First-principles data

* thorium gold silicide ThAu₂Si₂ [I4/mmm], spin polarisation off: DFT-PBE volume per atom 19.4 Å3/atom
* Hg2P2Se6 [C2/c]: DFT-r2SCAN volume per atom 27.0 Å3/atom; vs measured: volume = 25.06 Å³/atom (diffraction)
* TaNbN2Cl2 [Pmmn]: r2SCAN+rVV10 volume per atom 17.4 Å3/atom
* hafnium molybdenum tungsten carbide HfMoWC₂ [R3m]: MACE-MPA-0 (machine-learned potential) volume per atom 12.5 Å3/atom
* technetium aluminum silicide Tc₂Al₂Si [P3̄m1]: DFT-r2SCAN volume per atom 15.8 Å3/atom
* ceria (CeO₂) [Fm3̄m]: DFT-PBEsol volume per atom 13.1 Å3/atom; vs measured: volume = 13.19 Å³/atom (295 K, diffraction)
* HfSiC₂ [R3m], +1.2% (0001) biaxial strain: MACE-MPA-0 (machine-learned potential) volume per atom 13.7 Å3/atom
* ordered Sc₀.₅Ga₀.₅N [R3̄m], +1% (0001) biaxial strain: rSCAN volume per atom 10.6 Å3/atom
* LiSbS₂ [C2/m]: r2SCAN+rVV10 volume per atom 22.0 Å3/atom
* SbBr₃ [Cmcm]: r2SCAN+rVV10 volume per atom 28.5 Å3/atom; vs measured: SbBr3 (P212121): volume = 34.39 Å³/atom (diffraction)
* cesium thorium chloride Cs₂ThCl₆ [Fm3̄m]: HSEsol volume per atom 34.5 Å3/atom; vs measured: Cs2ThCl6 (P-3m1): volume = 33.68 Å³/atom (diffraction)
* NiCoSiO₄ [Imma]: r2SCAN+U volume per atom 9.5 Å3/atom
* ordered Ga₀.₅Al₀.₅ [Cm]: PET-MAD-S 1.6 (machine-learned potential) volume per atom 16.5 Å3/atom
* Sr₂NiSbO₆ [I4/m]: DFT-r2SCAN volume per atom 12.1 Å3/atom
* CsCl-type CoAl, +0.8% (001) biaxial strain: PET-OMat-S (machine-learned potential) volume per atom 11.7 Å3/atom
* lead hafnium tin oxide Pb₂HfSnO₆ [I4mm], under 6 GPa pressure: DFT-PBEsol volume per atom 13.4 Å3/atom
* c-BP, [001] axis strained uniaxially by +2.4%: PET-MAD-S 1.6+D3(BJ) (machine-learned potential) volume per atom 11.7 Å3/atom; vs measured: unstrained BP (F-43m): volume = 11.68 Å³/atom (diffraction)
* lanthanum iridium boride LaIr₃B₂ [P6/mmm]: DFT-r2SCAN volume per atom 13.9 Å3/atom; vs measured: volume = 13.82 Å³/atom (diffraction)
* BN [Fmm2], +1% (010) biaxial strain: GFN1-xTB (tight binding) volume per atom 9.5 Å3/atom; vs measured: unstrained BN (F-43m): volume = 5.91 Å³/atom (diffraction)
* barium gold oxide BaAu₂O₄ [Cmmm]: DFT-r2SCAN volume per atom 17.6 Å3/atom; vs measured: BaAu2O4 (I41/a): volume = 15.14 Å³/atom (diffraction)
* TlSe-type TlInTe₂: DFT-r2SCAN volume per atom 34.1 Å3/atom; vs measured: volume = 32.38 Å³/atom (diffraction)
* yttrium scandium aluminum oxide Y₂ScAlO₆ [P6̄m2]: DFT (LDA) volume per atom 12.2 Å3/atom
* barium cadmium sulfide BaCdS₂ [Pnma]: DFT-r2SCAN volume per atom 27.3 Å3/atom; vs measured: volume = 26.38 Å³/atom (diffraction)
* lutetium scandium nickel boride LuScNi₃B₆ [Amm2]: DFT-r2SCAN volume per atom 9.8 Å3/atom
* CaPdPtSi2 [I4mm]: DFT-r2SCAN volume per atom 18.0 Å3/atom
* Pd [Fm-3m]: DFT-PBE volume per atom 15.4 Å3/atom; vs measured: volume = 14.75 Å³/atom (diffraction)
* scandium cobalt phosphide ScCoP [Pnma], spin polarisation off: DFT-r2SCAN volume per atom 13.5 Å3/atom
* barium thallium hydride BaTlH₃ [Pm3̄m]: r2SCAN+rVV10 volume per atom 17.2 Å3/atom
* TlIClF [P21/m]: rev-vdW-DF2 volume per atom 29.4 Å3/atom
* cadmium tin fluoride CdSnF₄ [Aem2]: r2SCAN+rVV10 volume per atom 14.4 Å3/atom
* Al₂SiC₃ [P6₃mc]: DFT-PBE volume per atom 10.8 Å3/atom
* hexagonal close-packed Y, under 1 GPa pressure: SCAN volume per atom 32.5 Å3/atom; vs measured: Y (P63/mmc) at ambient pressure: volume = 33.79 Å³/atom (diffraction)